First-principles data

When Li3CrO4 (Pmn21) is calculated with r2SCAN+U, the total magnetic moment per atom is 0.12 μB/atom. When the (10-10) face of TmIrSn (P-62m, no. 189) is calculated with r2SCAN, the surface energy per unit area is 1.50 J/m2. When the (010) face of Li5NbP3 (Imm2, no. 44) is calculated with r2SCAN, the E_vac − EF is 3.00 eV. We ran r2SCAN shifted to the HSE06 gap on IrPSe (Pbca, no. 61) and found that its long-wavelength refractive index is 3.57, its high-frequency relative permittivity is 12.8, its index of refraction n for 589 nm light is 4.01, its long-wavelength birefringence is 0.038, its birefringence Δn at 589 nm is 0.037 and its direct optical absorption onset E_onset at 1 μm⁻¹ is 2.58 eV. When ErWO4Cl (C2/m, no. 12) is calculated with r2SCAN, the effective electron mass at 5° to the [10−1] direction is 1.1 m_0, the electron effective mass me* along the b direction is 1.3 m_0 and the electron m* at 23° relative to the a–b plane normal is 2.0 m_0. We ran r2SCAN+U on Co2Mn3O8 (Pmn2_1, no. 31) and found that its r.m.s. amplitude of vibration of oxygen parallel to the a axis at 298 K is 0.068 Å, its b-axis RMS displacement of O at 298 K is 0.069 Å and its u_rms of O along c at 298 K is 0.076 Å. We ran AM05 on MnFe2Si (Fm-3m) (+1.5% uniaxial strain along [001], other dimensions held) and found that its calculated bandgap energy is 0.00 eV. We ran HSE06+SOC on cubic AgIn5S8 and found that its intrinsic S at T = 600 K (DOS scattering model) is -684 uV/K and its intrinsic S at T = 900 K (DOS scattering model) is -427 uV/K. We ran r2SCAN+U on MnWF6 (R-3, no. 148) (remark: elastically unstable) and found that its volumetric mass density is 5.11 g/cm3. When HfCu4Si2 (P4_2/mnm, no. 136) is calculated with r2SCAN, the volumetric mass density is 8.74 g/cm3, the formation energy with respect to competing phases is -14 meV per atom, the energy of cohesion is 4.80 eV/atom and the electronic density of states at the Fermi level N(EF) is 0.32 per eV per atom. We ran r2SCAN on BaSr4Tl5 (P4/mmm) and found that its Bader volume averaged over Ba sites is 30.9 Å³, its Bader volume averaged over Sr sites is 22.3 Å³ and its Bader volume averaged over Tl sites is 46.2 Å³. When C11H13N5NiOS4 (P2_1, no. 4) is calculated with r2SCAN+rVV10, the mh* (∥ a) is 9.0 m_0 and the hole eff. mass (b direction) is 30 m_0. We ran r2SCAN+U on Ca3Fe2Mo2O12 (P1, no. 1) and found that its B/G is 1.93, its longitudinal wave speed cL is 7.45 km/s, its shear sound velocity is 4.12 km/s, its Debye velocity is 4.60 km/s, its Debye temperature (ΘD) is 601 K and its minimum phonon thermal conductivity is 1.7 W/mK. When ZrIrGe (Pnma) is calculated with r2SCAN, the unsigned quadrupole coupling constant (QCC) of Ge is 4.48 MHz and the position of the highest-frequency peak in the germanium NQR spectrum is 0.713 MHz. We ran r2SCAN on Sc6NiRh (I4/mmm, no. 139) and found that its plasma frequency ωp is 3.13 eV, its rms electron group velocity at EF is 3.19 ×10⁵ m/s, its ρλ is 17.6 ×10⁻¹⁶ Ω m², its ωp,min is 2.41 eV, its ħω_p (max) is 3.44 eV and its figure of merit ρλ along the optimal transport axis is 15.3 ×10⁻¹⁶ Ω m². When Tl2SnSTe2 (P3m1, no. 156) is calculated with HSE06, the calculated bandgap energy is 0.00 eV. We ran sX-LDA on Au2In (P63/mmc) and found that its calculated bandgap energy is 0.00 eV. We ran HSE06 on Pt5PbP (P4/mmm) (remark: doubtful: it includes the strain energy of another functional's geometry) and found that its formation energy per atom is -0.40 eV/atom. We ran r2SCAN on SrNF (C2/m, no. 12) and found that its separation of the two highest valence bands in the VBM spin channel is 0.15 eV. When Ac4Mg3Cd (P4/mmm) is calculated with r2SCAN, the worst-axis ρ0λ is 25.6 ×10⁻¹⁶ Ω m². We ran vdW-DF-cx on a neutral Ca vacancy in Ca3Al3Si2TaO14 (P321) (46-atom cell) and found that its calculated widest DOS gap near the Fermi level EF is 4.240 eV and its calculated HOMO-LUMO energy gap ΔEHL is 0.000 eV. When Pb2Y4N3 (R-3m) is calculated with r2SCAN, the cell volume per atom is 19.4 Å3/atom. We ran PET-OMat-S (machine-learned potential) on Ba3SnO (Pm-3m, no. 221) (cell parameters taken from Sr3SnO) and found that its minimum optical phonon frequency ω_min at the Γ point (imaginary modes negative) is 40.10 cm⁻¹. We ran HISS on F substituting for O (F_O) (site 6 of 7) in K3Na3Nb8P5O35 (R32, no. 155) (1/35 substitution) (remark: doubtful: the average over energy may be far from the value at the Fermi level itself, and can even change the other way) and found that its density of states within about 0.4 eV of the Fermi energy is 0.108 states/eV per atom. We ran r2SCAN+SOC on BaAg2SnTeSe3 (P1, no. 1) and found that its valence-band spin-splitting energy is 5 meV, its valence-band spin-splitting coefficient α is 0.19 eV Å, its conduction-band spin splitting Δc is 5 meV and its SOC-induced spin-splitting parameter α (conduction band) is 0.22 eV Å. As measured, unstrained ZrTiO4 (alloy, Pbcn) has a band gap of 3.65 eV (diffuse reflectance at room temperature). We ran PBEsol on ZrTiO4 (P2/c, no. 13) (biaxial ε∥ = -3%, (010) plane) and found that its calculated bandgap energy is 3.09 eV. When pyrite-type PtN2 (+1.6% biaxial strain in (001), no Poisson relaxation) is calculated with LDA (remark: doubtful), the electron band mass is 0.75 m_0. When La3Ru3Al (Cmcm) is calculated with r2SCAN, the number of electrons in occupied 5d states per La atom is 2.1, the mean energy of the filled lanthanum 5d states measured from the Fermi level is -2.13 eV, the number of electrons in occupied 4f states per La atom is 0.2, the mean energy of the filled lanthanum 4f states measured from the Fermi level is -1.53 eV, the number of electrons in occupied 4d states per Ru atom is 7.5 and the mean energy of the filled ruthenium 4d states measured from the Fermi level is -1.86 eV. We ran r2SCAN on Y2TiPt4Al3 (P-4m2, no. 115) and found that its D(EF) with spin-orbit interaction is 0.69 per eV per atom and its cohesive energy with SOC is 5.56 eV/atom. We ran r2SCAN on PtAg2Au6 (C2/m) and found that its number of electrons in occupied 5d states per Pt atom is 9.2, its mean energy of the filled platinum 5d states measured from the Fermi level is -2.41 eV, its number of electrons in occupied 4d states per Ag atom is 9.9, its mean energy of the filled silver 4d states measured from the Fermi level is -4.59 eV, its number of electrons in occupied 5d states per Au atom is 9.8 and its mean energy of the filled gold 5d states measured from the Fermi level is -4.28 eV. We ran r2SCAN on In3Ga2AlN6 (R3, no. 146) and found that its a-axis lattice constant is 5.789 Å and its lattice constant c is 16.46 Å. We ran r2SCAN on Tl2TiTe3O12 (C2, no. 5) and found that its energy above hull (E_hull) is 0.0 meV per atom, its energy of cohesion is 4.21 eV/atom, its volumetric mass density is 6.60 g/cm3 and its SOC-corrected formation energy is -1.409 eV/atom.